[AM05] Sr2PbO4 (space group P21/m): E_f = -1.94 eV/atom [experiment: Sr2PbO4 (Pbam): formation enthalpy -1565 kJ/mol (powder, 298.15 K, isoperibol solution calorimetry in 6M HCl)]
[HSE06] Ni2MnAlC (space group P4/mmm): E_f = -0.09 eV/atom
[PBEsol] Rh2Pt (space group Pnma): E_f = -0.02 eV/atom
[r²SCAN+U+rVV10] CrIn2SrBr6 (space group P-1): E_f = -1.25 eV/atom
[r2SCAN] V3O4 (space group I-43m): E_f = -2.46 eV/atom
[HSE06+D3] claudetite (As2O3) (space group P2_1/c): E_f = -1.19 eV/atom [experiment: formation enthalpy -156.2 kcal/mol (claudetite, single crystal, 298 K)]
[rMS-RPBEl] NiCs2Cl5 (space group P4/mmm) (remark: doubtful: it includes the strain energy of another functional's geometry): E_f = -1.25 eV/atom
[r2SCAN] Ag2NiCr (space group I4/mmm): E_f = 0.19 eV/atom